Calculated properties

According to r²SCAN shifted to the HSE06 gap, Cs2Ca2P6O18·2H2O [P21/c] has a static index of refraction (electronic only) of 1.54, a high-frequency dielectric constant of 2.36, a real refractive index (589 nm) of 1.55, an optical birefringence (λ → ∞) of 0.024, a birefringence at a wavelength of 589 nm of 0.024 and a ν_d of 80.
According to r²SCAN + SOC, n-type carriers in NbRhGe [F-43m] (remark: The undoped crystal's own electrons and holes change the coefficient by 10 μV/K or more up to 10¹⁸ per cm³ at 900 K, and the second set's often at heavier doping and lower temperature too. Those values hang on the gap, and on giving electrons and holes the same relaxation time. HSE06 gives these bands a gap of 1.33 eV) has a peak thermoelectric power factor per relaxation time at 300 K of 7.5 ×10¹⁰ W/(m K² s), a peak thermoelectric power factor per relaxation time at 600 K of 20 ×10¹⁰ W/(m K² s) and a peak thermoelectric power factor per relaxation time at 900 K of 37 ×10¹⁰ W/(m K² s).
According to PET-OMAD-S (machine-learned potential), BePbSb2 [I-42d] (-1% biaxial strain in the (100) plane) has an E_strained − E_unstrained of 1.055 meV per atom and a mean in-plane stress (negative in compression) of -0.603 GPa.
At the r²SCAN level, NaPd3H2 [Cmmm] shows an average interband dielectric loss factor ε″ over the 800–2500 nm band of 16.
According to optPBE-vdW, a (010) slab of Y3FeAg (about 8 Å thick (on the ordered crystal's own axes)) has a workfunction of 3.13 eV.
According to an estimate of Ce³⁺'s light (PBEsol ΔSCF and a learned potential's force constants, scaled to measurement), CaLaAlSiN4 [I-4] has an estimated Ce³⁺ 5d–4f photoluminescence (PL) energy of 2.37 eV.
At the r²SCAN level, ScZrRhAu [P4mm] shows an unscreened plasma frequency of 4.25 eV, a v_F,rms of 3.82 ×10⁵ m/s, a ρλ of 11.7 ×10⁻¹⁶ Ω m², a smallest principal plasma frequency of 3.66 eV, a maximum plasma energy ħω_p of 4.51 eV and a ρλ along the most favorable axis of 9.89 ×10⁻¹⁶ Ω m².
According to r²SCAN, Y3Rh7Cu2 [R-3m] has a width of the hyperbolic frequency range of 0.00 eV and an average interband dielectric loss factor ε″ over the 800–2500 nm band of 65.
According to r²SCAN, Zr2PTe [P63/mmc] has an imaginary dielectric function ε_2 (interband only) at 3 eV of 9.8 and an imaginary dielectric function ε_2 (interband only) at 5 eV of 11.
According to r²SCAN+U, LiMgCr(PO4)2 [Cm] (temperature: 300) has a 4-phonon to total scattering rate ratio τ_4ph⁻¹/τ_tot⁻¹ for heat-carrying modes (phonon BTE, r2SCAN+U, 300 K) of 6.1 % and a Λ_50 (r2SCAN+U phonon BTE, 300 K) of 38.1 nm.
At the r²SCAN level, NbFeIrZn [F-43m] shows a formation energy from the elements of -0.28 eV atom⁻¹.
At the GGA-PBEsol level, Pd3AsSe(001) [C2/m] (12.8 Å film) shows a workfunction of 4.86 eV.
At the PBEsol+DMFT level, MnFe3Ni8 [Fmmm] (+4.5% shear strain between [001] and [010]) shows a largest screened d-shell local moment in the paramagnetic phase of 3.145 Bohr magnetons and a highest instantaneous on-site magnetic moment of the d electrons of 3.404 Bohr magnetons.
According to HSE, MgZnS2 [Pna21] has a formation energy from the elements of -1.27 eV atom⁻¹.
According to r²SCAN+rVV10 with HSE06 band edges, lithium replacing beryllium in MgBe2Te3 [Cc] (site 4a at 0.5 0.24 0.99) has an ε(0/−1) − E_v of 0.09 eV and an E_c − ε(0/−1) of 2.67 eV.
At the r²SCAN+rVV10 shifted to the HSE06 gap level, C12H13NO3 [P21] shows a direct absorption onset at α = 1 μm⁻¹ of 4.29 eV, a calculated offset of the absorption onset above the band gap of 0.02 eV, an α at 589 nm (direct transitions only) of 0.00 per μm and an ideal solar conversion efficiency of a 0.5 micron thick PV cell without phonon-assisted absorption of 0.0 %.
At the r²SCAN+rVV10 with HSE06 band edges level, lithium replacing magnesium in Er2MgSe4 spinel (in the growth that favours it most) (remark: further charges may be stable) shows a formation energy for E_F in the middle of the band gap of 0.26 eV.
At the r²SCAN level, Nb12SnSb3 [Pmmm] shows an electronic density of states at the Fermi level N(E_F) of 0.76 per eV per atom.
According to r²SCAN+rVV10, the (21-31) surface of Ta6Nb [R-3] has a surface energy of 2.82 J m-2.
At the r²SCAN level, In6Ga12As3Bi2Sb13 [P3] (far pair) (remark: doubtful: the reference from which the result counts may be unsound) shows a pair interaction energy (negative = attractive) of -0.059 eV.
According to HSE, Ta3AlC [Cmcm] has an atomic volume of 14.7 Å^3/atom.
According to r²SCAN, Sc2IrPt [P4/mmm] has an avg. Bader vol. (Sc) of 9.8 Å³, an avg. Bader vol. (Ir) of 24.5 Å³ and an avg. Bader vol. (Pt) of 24.5 Å³.
According to SCAN, NaTaF6 [Fm-3m] has an atomic volume of 17.8 Å^3/atom.
At the r²SCAN+rVV10 level, C2H6BaN4O5 [P21/c] shows an elastic tensor component C44 of 21.6 GPa, an elastic tensor component C55 of 6.1 GPa, an elastic tensor component C66 of 9.7 GPa, an elastic tensor component C15 of -2.3 GPa, an elastic tensor component C25 of -4.2 GPa and an elastic tensor component C35 of -1.7 GPa.
According to HSE06 + SOC, n-type carriers in NaBr·2H2O [P21/c] has a Seebeck coefficient S at T = 900 K and doping concentration 1e+18 cm⁻³ of -528 uV/K, a Seebeck coefficient S at T = 900 K and doping concentration 1e+19 cm⁻³ of -331 uV/K and a Seebeck coefficient S at T = 900 K and doping concentration 1e+20 cm⁻³ of -152 uV/K.
According to HSE, Li3ErBi2 [P-3m1] has a net magnetization of 0.50 μB/atom.
According to r²SCAN, Nb12RuSn3 [Pmmm] has a worst-axis resistivity scaling figure of merit ρ_0 × λ of 25.6 ×10⁻¹⁶ Ω m².
According to r²SCAN, Sc4SnSbO [Cmcm] has an imaginary dielectric function ε_2 (interband only) at 3 eV of 11 and an imaginary dielectric function ε_2 (interband only) at 5 eV of 9.8.
At the r²SCAN level, KGdW2O8 [C2/c] shows a K 3p electron count per atom (filled states) of 6.0, a barycentre of the filled part of the K 3p band referenced to the valence band edge E_v of -11.01 eV, a Gd 5d electron count per atom (filled states) of 1.1, a barycentre of the filled part of the Gd 5d band referenced to the valence band edge E_v of -2.59 eV, a Gd 4f electron count per atom (filled states) of 7.1 and a barycentre of the filled part of the Gd 4f band referenced to the valence band edge E_v of -1.85 eV.
According to r²SCAN, Mg2Cu3Ge2 [C2/m] has an atomic volume of 15.5 Å^3/atom.
According to r²SCAN+rVV10, C20H20I3N4O2Re [P-1] has an electron DOS mass m_de of 6.9 m_e, a conduction band effective density of states N_c at 300 K of 4.6e+20 per cm³, a ΔE to next CB of 0.47 eV, a m_h* of 6.0 m_e, a DOS effective mass m*_DOS (holes) of 7.3 m_e and an effective density of states for holes at T = 300 K of 4.9e+20 per cm³.
According to r²SCAN, the (102) surface of Co3Ni [Pmma] has a workfunction of 4.80 eV.